When ZrYO2N (space group P6_3cm) is calculated with r2SCAN, harmonic, at constant volume, the constant-volume heat capacity at 298 K (r2SCAN, harmonic approximation) is 97.0 J/(mol K).
We ran PBEsol, quasi-harmonic to first order, at constant pressure, with the electrons' part, if any on Li4MgP2 (space group R3m) and found that its PBEsol specific heat at constant pressure at 300 K is 152.6 J/(mol K).
We ran PBEsol, harmonic on RuOsTe4 (space group P2/m) and found that its ratio of upper to lower edge frequency of the lowest phonon band gap (PBEsol, 1 if no gap) is 1, its E_ZPE from PBEsol phonons is 30.3 meV per atom, its S_vib (298 K, PBEsol) is 198.6 J/(mol K) and its harmonic Cv(298 K) from PBEsol is 141.6 J/(mol K).
When NaLi4F5 (space group I4/m) is calculated with PBEsol, harmonic, the ratio of upper to lower edge frequency of the lowest phonon band gap (PBEsol, 1 if no gap) is 1, the E_ZPE from PBEsol phonons is 52.6 meV per atom, the S_vib (298 K, PBEsol) is 216 J/(mol K) and the harmonic Cv(298 K) from PBEsol is 211 J/(mol K).
When LaNi2P2 (space group I4/mmm) is calculated with DFT-PBEsol, the softest optical mode frequency at q = 0 (negative if unstable) is 97.89 cm^-1, the αV/3 (300 K) is 13.97 ppm/°C, the mean Gruneisen parameter ⟨γ⟩ (300 K) is 2.236, the Cp at 300 K is 118.75 J/(mol K) and the third-law entropy at 298.15 K is 149.70 J/(mol K).
When CdHgSSe (space group P3m1) is calculated with PET-OMAD-S (machine-learned potential), the third-law entropy at 298.15 K is 176.08 J/(mol K).
We ran a learned potential, harmonic, at constant volume, on a structure that the potential relaxed and DFT didn't on BiPt2Sb (space group P-6m2) and found that its harmonic phonon heat capacity at 298 K calculated with a machine-learned potential is 97.6 J/(mol K).
We ran DFT-PBEsol on PtAg (space group P-3m1) and found that its softest optical mode frequency at q = 0 (negative if unstable) is 41.68 cm^-1, its αV/3 (300 K) is 11.48 ppm/°C, its basal-plane linear expansion coefficient α⊥ at 300 K is 10.77 ppm/°C, its CTE ∥ c at 300 K is 12.88 ppm/°C, its mean Gruneisen parameter ⟨γ⟩ (300 K) is 2.534 and its Cp at 300 K is 50.62 J/(mol K).
When tetragonal platinum(II) sulfide (PtS) (at 5 GPa) is calculated with DFT-PBEsol, the softest optical mode frequency at q = 0 (negative if unstable) is 108.5 cm^-1, the αV/3 (300 K) is 2.229 ppm/°C, the basal-plane linear expansion coefficient α⊥ at 300 K is 1.001 ppm/°C, the CTE ∥ c at 300 K is 4.686 ppm/°C, the mean Gruneisen parameter ⟨γ⟩ (300 K) is 0.524 and the Cp at 300 K is 42.62 J/(mol K). When PtS (cooperite (B17), P42/mmc) at ambient pressure is measured, the heat capacity is 43.4 J/(mol K) (298 K).
When LiTaB4 (space group P6/mmm) is calculated with PBEsol, harmonic, the ratio of upper to lower edge frequency of the lowest phonon band gap (PBEsol, 1 if no gap) is 1.25, the E_ZPE from PBEsol phonons is 94.6 meV per atom and the S_vib (298 K, PBEsol) is 73.2 J/(mol K).
When NbV2B6 (space group R-3m) is calculated with DFT-PBEsol, the αV/3 (300 K) is 5.663 ppm/°C, the mean Gruneisen parameter ⟨γ⟩ (300 K) is 1.576, the Cp at 300 K is 142.65 J/(mol K) and the third-law entropy at 298.15 K is 104.22 J/(mol K).
We ran PBEsol, harmonic on Zr9Be8Si4Te3 (space group P-62m) and found that its ratio of upper to lower edge frequency of the lowest phonon band gap (PBEsol, 1 if no gap) is 1.29, its E_ZPE from PBEsol phonons is 57.6 meV per atom and its S_vib (298 K, PBEsol) is 535 J/(mol K).
When GaRuHo2 (space group P4/mmm) is calculated with PBEsol, harmonic, the S_vib (298 K, PBEsol) is 166.8 J/(mol K), the min ωph(q) over cell-doubling q (PBEsol, < 0 if imaginary) is 42 cm^-1, the PBEsol maximum zone-center phonon frequency without the nonanalytic term is 159 cm^-1, the centroid of the PBEsol phonon density of states is 115 cm^-1, the E_ZPE from PBEsol phonons is 21.3 meV per atom and the ratio of upper to lower edge frequency of the lowest phonon band gap (PBEsol, 1 if no gap) is 1.
When rock-salt RbCl (space group Fm-3m) is calculated with PET-OMAD-S (machine-learned potential), the αV/3 (300 K) is 37.46 ppm/°C, the mean Gruneisen parameter ⟨γ⟩ (300 K) is 1.566, the Cp at 300 K is 51.62 J/(mol K) and the third-law entropy at 298.15 K is 95.88 J/(mol K). Experiment gives it a linear thermal expansion coefficient of 36 10⁻⁶/K (293 K), a Grüneisen parameter of 1.606 (rock salt, 295 K), a heat capacity of 52.38 J/(mol K) (298 K) and a standard entropy of 94.6 J/(mol K) (298.15 K).
We ran DFT-PBEsol on NiAs-type SnPt (at 2 GPa) and found that its third-law entropy at 298.15 K is 82.26 J/(mol K).
When chalcopyrite silver indium telluride (AgInTe2) is calculated with PET-OMAD-S (machine-learned potential), the softest optical mode frequency at q = 0 (negative if unstable) is 32.54 cm^-1, the αV/3 (300 K) is 11.11 ppm/°C, the mean Gruneisen parameter ⟨γ⟩ (300 K) is 1.092, the Cp at 300 K is 98.32 J/(mol K) and the third-law entropy at 298.15 K is 188.36 J/(mol K). As measured, it has a linear thermal expansion coefficient of 4.3 10⁻⁶/K (chalcopyrite, polycrystal).
We ran PET-OMAD-S (machine-learned potential) on PdBe5 (space group F-43m) and found that its softest optical mode frequency at q = 0 (negative if unstable) is 272.1 cm^-1, its αV/3 (300 K) is 11.92 ppm/°C, its mean Gruneisen parameter ⟨γ⟩ (300 K) is 1.585, its Cp at 300 K is 106.26 J/(mol K) and its third-law entropy at 298.15 K is 84.42 J/(mol K).
When rutile SnO2 (space group P42/mnm) is calculated with PET-OMAD-S (machine-learned potential), the αV/3 (300 K) is 4.051 ppm/°C, the mean Gruneisen parameter ⟨γ⟩ (300 K) is 0.844, the Cp at 300 K is 56.88 J/(mol K) and the third-law entropy at 298.15 K is 55.92 J/(mol K). In the lab, it shows a linear thermal expansion coefficient of 3.4 10⁻⁶/K (300 K, average over axes), a Grüneisen parameter of 0.88, a heat capacity of 52.59 J/(mol K) (298.15 K, evaluated compilation) and a standard entropy of 49 J/(mol K) (tetragonal, 298.15 K).
When L12 PdCu3 (space group Pm-3m) is calculated with DFT-PBEsol, the αV/3 (300 K) is 12.60 ppm/°C, the mean Gruneisen parameter ⟨γ⟩ (300 K) is 2.070, the Cp at 300 K is 97.40 J/(mol K) and the third-law entropy at 298.15 K is 130.60 J/(mol K).
We ran PET-OMAD-S (machine-learned potential) on fluorite-type barium fluoride (BaF2) and found that its αV/3 (300 K) is 20.59 ppm/°C, its mean Gruneisen parameter ⟨γ⟩ (300 K) is 1.899, its Cp at 300 K is 72.54 J/(mol K) and its third-law entropy at 298.15 K is 98.88 J/(mol K). Experimentally, it has a Grüneisen parameter of 1.57 (high-temperature value, thermal expansion), a heat capacity of 71.1 J/(mol K) (300.7 K) and a standard entropy of 96.4 J/(mol K) (298 K).
When Ni2BeZn2 (space group I4/mmm) (element: Be) is calculated with a learned potential, harmonic, at constant volume, on a structure that the potential relaxed and DFT didn't, the harmonic phonon heat capacity at 298 K calculated with a machine-learned potential is 110.5 J/(mol K).
We ran PBEsol, quasi-harmonic to first order, at constant pressure, with the electrons' part, if any on Bi3Ba2 (space group Immm) and found that its PBEsol specific heat at constant pressure at 300 K is 129.0 J/(mol K).
When NbHf2C2N (space group I4mm) is calculated with DFT-PBEsol, the softest optical mode frequency at q = 0 (negative if unstable) is 134.8 cm^-1, the αV/3 (300 K) is 5.878 ppm/°C, the mean Gruneisen parameter ⟨γ⟩ (300 K) is 1.828, the Cp at 300 K is 115.74 J/(mol K) and the third-law entropy at 298.15 K is 121.08 J/(mol K).
We ran DFT-PBEsol on zinc-blende indium antimonide (InSb) (space group F-43m) and found that its αV/3 (300 K) is 5.352 ppm/°C, its mean Gruneisen parameter ⟨γ⟩ (300 K) is 0.591, its Cp at 300 K is 48.50 J/(mol K) and its third-law entropy at 298.15 K is 88.80 J/(mol K). Experiment gives it a linear thermal expansion coefficient of 4.7 10⁻⁶/K (sphalerite, 300 K), a Grüneisen parameter of 0.8, a heat capacity of 49.2 J/(mol K) and a standard entropy of 20.95 cal/(mol K) (298 K).